Calculated properties

1. GaY$_{2}$As (Pmmn, #59): r²SCAN cell volume per atom 24.4 Å^3/atom
2. Li3As (Fm-3m): r2SCANh cell volume per atom 14.2 Å^3/atom [measured: Li3As (P63/mmc): volume 16.27 Å³/atom (diffraction)]